First-principles data

BiWSbO6 (C2) | r²SCAN | theoretical band gap: 2.25 eV
CdSnP₂(110) (I4̄2d)/GaAs(110) (F4̄3m) stack | r2SCAN+rVV10 | work of separation: 1.67 J/m² | shortest distance across: 2.32 Å | interface dipole: -0.00410 eV
MgAu₅ intermetallic (C2/m) | r²SCAN | elastic constant (C44): 24.0 GPa | elastic constant (C55): 20.3 GPa | elastic constant (C66): 27.8 GPa | elastic constant (C15): 8.7 GPa | elastic constant (C25): -7.1 GPa | elastic constant (C35): -1.4 GPa
Re₂SiO₆ (P3̄1m) | PBEsol | net moment: 0.00 μB per atom
Mg₃MnIr₂ intermetallic (Fd3̄m) | r²SCAN | states at the Fermi level: 0.25 per eV per atom
Fe₂Ni₃Cu intermetallic (P4/mmm), ε_biax = +1.5% in the (110) plane, all other strains zero | PBEsol | density of states within about 0.2 eV of the Fermi level: 0.756 states/eV per atom | spin polarisation near the Fermi level: -44.87 % | largest spin moment on one atom: 2.573 μB | energy relative to the unstrained cell: 6.243 meV/atom | mean in-plane stress, positive in tension: 6.078 GPa
LaCuFeO₆ (P1) | r2SCAN+U and HSE06 | highest polar longitudinal frequency: 1192 cm-1
TiAuZnGa intermetallic (P1̄) | PBEsol+DMFT | largest lasting moment of a d shell in the paramagnet: 0.262 μB | largest instantaneous moment of a d shell: 1.699 μB | mass enhancement of the quasiparticles: 1.202
Cs₂UO₂Br₄ (dicesium uranyl tetrabromide) (P2₁/c) | r2SCAN and r2SCAN+rVV10 | static permittivity: 5.8
Sm(IO3)3 (P21/c), interstitial O | r2SCAN with HSE06 band edges (remark: further charges may be stable; 4f levels left out) | transition level above valence band (+2/0): 1.52 eV | transition level below conduction band (+2/0): 3.48 eV | transition level above valence band (0/-2): 2.64 eV | transition level below conduction band (0/-2): 2.35 eV
LaZrIn₂ intermetallic (Pmmm) | r²SCAN | magnetisation: 0.034 T | spin polarisation at Fermi level: 9 %
NbMnRuIr intermetallic (F4̄3m), ε_biax = +1% in the (111) plane, all other strains zero | PET-OMat-S (machine-learned potential) | lowest optical phonon at the zone centre (negative if imaginary): 152.1 cm⁻¹
NaLi2CrCl6 (C2/c) | r2SCAN+U | mean Bader charge (Na): 0.88 e | mean Bader charge (Li): 0.91 e | mean Bader charge (Cr): 1.69 e | mean Bader charge (Cl): -0.73 e
MnTe₂ (manganese ditelluride) (P3̄m1), at the lattice parameters of VTe₂ | BEEF-vdW (remark: doubtful: it relaxed to a cell whose proportions differ from the given one's by over 8%) | density of states within about 0.2 eV of the Fermi level: 0.597 states/eV per atom | mean Fermi velocity: 4.252 10⁵ m/s | spin polarisation near the Fermi level: 11.71 % | largest spin moment on one atom: 3.107 μB [expt.: unstrained MnTe2 (cubic, Pa-3): ordered moment 5 μB (for Mn, 4.2 K)]
Mo₂WTe₄S₂ (P3m1) | r2SCAN+rVV10 | nearest neighbours (W–S): 2.46 Å | nearest neighbours (Mo–Te): 2.70 Å
CoCu₂Ba₂O₂S₂ (I4/mmm) | r²SCAN | largest spin moment within a sphere: 2.38 μB [expt.: ordered moment 4.45 μB (for Co, powder neutron diffraction)]